Crystal, Space group, Case, Theory, Result, observed
CaTiVO5, "Pmn2_1, no. 31", -, r²SCAN, density 3.60 g/cm³; energy above competing phases 7 meV/atom; cohesive energy 6.36 eV/atom, -
BiSnTe, P-3m1, -, r2SCAN+rVV10, formation energy -0.15 eV per atom, -
orthorhombic platinum silicide, -, -, r²SCAN, volume 15.1 Å³ per atom, volume 14.79 Å³/atom (diffraction)
Ag3GdCl6, R-3, -, PBE, magnetic moment 0.70 μB per atom, -
wurtz-kesterite Ag2ZnSiS4, -, -, HSE06, magnetic moment 0.00 μB per atom, -
NaMnTe2, "Fd-3m, no. 227", -, r²SCAN, largest atomic moment 4.22 μB; magnetisation 0.44 T; size of the spin polarisation at Fermi level 100 %; lead of parallel spins over the best other order 35 meV per magnetic atom, -
Be3MnTe4, "I-42m, no. 121", -, HSE06, magnetic moment 0.00 μB per atom, -
AgNi2Sn, "Fm-3m, no. 225", -, MACE-MPA-0 (machine-learned potential), shear modulus (Hill average) 31.29 GPa; Young's modulus (Hill average) 86.98 GPa; elastic constant C11 142.2 GPa; elastic constant C12 126.2 GPa; elastic constant C44 70.41 GPa; Poisson's ratio (Hill average) 0.390, -
CaRhAl4Si2, "P4/mmm, no. 123", -, r²SCAN, density 3.59 g/cm³; energy above competing phases -14 meV/atom; cohesive energy 4.47 eV/atom; states at Fermi level 0.16 per eV per atom, -
BaMg2RhH8, "R-3m, no. 166", -, r2SCAN+rVV10, volume 10.6 Å³ per atom, -
Mn2AsP, P-6m2, -, r²SCAN, formation energy -0.48 eV per atom, -
SbNS2F6, C2/m, -, rev-vdW-DF2, theoretical least direct gap 2.53 eV, -
MgSnTe2, "P3m1, no. 156", -, r2SCAN+rVV10, formation energy -0.59 eV per atom, -
HgAsNI2, "Amm2, no. 38", at 6 GPa, rev-vdW-DF2, theoretical band gap 0.58 eV, -
Be2B2O5, I-42m, -, HSE06, theoretical band gap 8.01 eV, -
B1 barium telluride, -, -, PW91, volume 44.0 Å³ per atom, volume 42.62 Å³/atom (diffraction)